DFT results

orthorhombic Er2 S4 Sr1 in Pnma was studied in r²SCAN, where its mean phonon frequency (Sr) equals 109 cm-1, its mean phonon frequency (Er) equals 107 cm-1 and its mean phonon frequency (S) equals 230 cm-1.
Within r²SCAN+rVV10, monoclinic Se4 Sn5 in P21/c is found to have an energy of formation of -0.33 eV/atom.
Within HISS, trigonal F6 Na1 Rh1 Sr1 in P312 is found to have a computed band gap of 6.06 eV.
La4Co3Al16 in P4/mmm was studied in r²SCAN, where its mean interband ε2 from 800 to 2500 nm equals 34.
The (100) surface of ZrRhBi in F-43m (ending in half a plane of Rh over ZrBi, from the bulk band edges) was studied in HSE, where its surface ionization energy equals 4.24 eV.
Within PET-OMAD-S (machine-learned potential), tetragonal Nb1 Ru2 Ti1 in P4/mmm is found to have a lowest optical phonon at the zone centre (negative if imaginary) of 125.1 cm⁻¹.
monoclinic Li4 Mn1 Ni3 O16 P4 in Pm was studied in r²SCAN+U, where its energy of formation equals -2.33 eV/atom.
Within r²SCAN with HSE06 band edges, V(B) in calcite-type scandium orthoborate is found to have a unpaired electrons (charge +2) of 1, a unpaired electrons (charge +1) of 0.00, a unpaired electrons (charge -2) of 1 and a unpaired electrons (charge -3) of 0.00.
Cu2Sb-type manganese aluminum germanide (biaxial ε∥ = -2%, (110) plane) was studied in GGA-PBEsol, where its density of states within about 0.2 eV of the Fermi level equals 0.582 states/eV per atom, its spin polarisation near the Fermi level equals -59.90 %, its largest spin moment on one atom equals 1.694 μB, its energy relative to the unstrained cell equals 11.39 meV/atom and its mean in-plane stress, positive in tension equals -6.163 GPa. In experiments on unstrained MnAlGe (P4/nmm), the ordered moment is 1.4 μB (powder, for Mn, neutron diffraction).
hexagonal Al2 Fe1 Zr6 in P-62m was studied in r²SCAN, where its mean spins within spheres (Fe) equals 1.46 μB.
Pd3Au2Sn2 in C2/m was studied in r²SCAN, where its states at Fermi level with spin-orbit coupling equals 0.35 per eV per atom.
Within PBE0, an Al(Hf)-Zr(Hf) pair in m-hafnium dioxide is found to have a transition level above valence band (0/-1) of 1.20 eV.
Within r²SCAN with spin–orbit coupling, rhombohedral Ag1 Cl6 Ru1 in R-3 is found to have a magnetic anisotropy constant of 0.27 MJ/m³ and a magnetic anisotropy energy of 0.32 meV per magnetic atom.
Li17MnN6 in Pmm2 was studied in HSE, where its computed band gap equals 0.00 eV.
rhombohedral Al1 Cr1 F6 in R-3 (calculated at 300 K) was studied in r²SCAN+U, where its lattice thermal conductivity within one 100 nm grain (a) equals 9.8 W/(m K), its lattice thermal conductivity within one 100 nm grain (b) equals 9.8 W/(m K) and its lattice thermal conductivity within one 100 nm grain (c) equals 14 W/(m K).
V6Fe7 in R-3m was studied in r²SCAN, where its mean Bader basin volume (V) equals 11.4 Å³ and its mean Bader basin volume (Fe) equals 13.1 Å³.
Within r²SCAN, CaCrOTe2 in C2/m is found to have a field gradient Vzz (Ca) of -3.25 ×10²¹ V/m², a field gradient's asymmetry (Ca) of 0.97, a quadrupole coupling size (Ca) of 3.20 MHz, a highest NQR line (Ca) of 0.617 MHz, a field gradient Vzz (O) of 3.15 ×10²¹ V/m² and a field gradient's asymmetry (O) of 0.04.
NiSiAsP2 in Cm was studied in r²SCAN, where its wavelength (dip in reflectance) equals 410 nm and its reflectance (dip in reflectance) equals 42 %.
Within optB86b-vdW, Na5Sn2 in R-3m is found to have a density of states within about 0.2 eV of the Fermi level of 0.261 states/eV per atom.
Y2ScRu in Imm2 was studied in r²SCAN, where its energy of formation equals -0.25 eV/atom.
NdScO3 in Pnma (at 300 K) was studied in r²SCAN, where its lattice thermal conductivity within one 100 nm grain (a) equals 3.0 W/(m K), its lattice thermal conductivity within one 100 nm grain (b) equals 3.2 W/(m K) and its lattice thermal conductivity within one 100 nm grain (c) equals 3.3 W/(m K).
Within r²SCAN, cubic Be1 Rh1 in Pm-3m is found to have a phonon-limited resistivity at 300 K of 6.0 μΩ cm.
Within HSE, rhombohedral Ni1 S6 Zr3 in R-3 is found to have a sizes of the largest moments within atomic spheres (Ni) of 0.98 μB.
hexagonal aluminium monoselenide (AlSe) in P-6m2 (calculated at 300 K) was studied in r²SCAN+rVV10, where its median speed (heat carriers along the best direction) equals 2.1 km/s and its median lifetime (heat carriers along the best direction) equals 37 ps.